Computed values

GdAg6O8Cl in Fm-3m by r²SCAN -> plasma frequency 2.22 eV, rms Fermi velocity 2.20 ×10⁵ m/s, resistivity times mean free path 23.2 ×10⁻¹⁶ Ω m², spin polarisation of current 14 %
BiWO4F in C2/m by r2SCAN shifted to the HSE06 gap+SOC -> refractive index at long wavelengths 1.92, electronic permittivity 3.68, refractive index at 589 nm 1.97, birefringence at long wavelengths 0.017, birefringence at 589 nm 0.023, Abbe number 27
Ba2IrPtO6 in Fm-3m by mBEEF -> volume 13 Å³ per atom
SrCaCrF7 in Pnma by r2SCAN+U -> mean phonon frequency (Sr) 141 cm-1, mean phonon frequency (Ca) 227 cm-1, mean phonon frequency (Cr) 348 cm-1, mean phonon frequency (F) 286 cm-1
Cs3PSe4 in Pnma by HSE -> theoretical band gap 3.0 eV
CdSiAsP in Cc, point defect As(Si) by r2SCAN with HSE06 band edges -> unpaired electrons (charge +1) 0.00, unpaired electrons (charge 0) 1, unpaired electrons (charge -1) 0.00
ZnSnF4 in P-1 by HSE -> theoretical least direct gap 4.27 eV, theoretical band gap with spin-orbit coupling 4.25 eV, theoretical least direct gap with spin-orbit coupling 4.25 eV
KLaGeSe4 in P21 by HSE -> theoretical least direct gap 2.59 eV, theoretical band gap with spin-orbit coupling 2.46 eV
HoPdGa in Pnma by r²SCAN -> resistivity times mean free path along worst axis 24.1 ×10⁻¹⁶ Ω m²
Ni3InSn2 in R32 by BEEF-vdW -> density of states within about 0.4 eV of the Fermi level 0.550 states/eV per atom
ZnGa2SiAsP3 in Cm by r2SCAN+D4 -> energy of mixing from ZnGa2SiAs4 and ZnGa2SiP4 in the I-42m structure 4.001 meV/atom
BaGe6N8 in Imm2 by r²SCAN -> highest polar longitudinal frequency 933 cm-1
Ca3Al5 in P63/mmc by r²SCAN -> interband ε2 (0.5 eV) 49, interband ε2 (0.75 eV) 47, interband ε2 (1 eV) 41, interband ε2 (1.25 eV) 31, interband ε2 (1.5 eV) 22, interband ε2 (2 eV) 21
CoIn3 in P4_2/mnm, (100) plane strained biaxially by +1.6% by r²SCAN -> volume 21 Å³ per atom [experimental value: unstrained CoIn3 (P42/mnm): volume = 20.70 Å³/atom (diffraction)]
LaInTe2 in R3m by r²SCAN (remark: without LO-TO splitting) -> top optical phonon 133 cm⁻¹
orthorhombic As2O5 (110) deposited on rhombohedral Cs2O (10-14) by r2SCAN+rVV10 with HSE06 band edges -> valence offset (film less substrate) -2.69 eV, conduction offset (film less substrate) -1.17 eV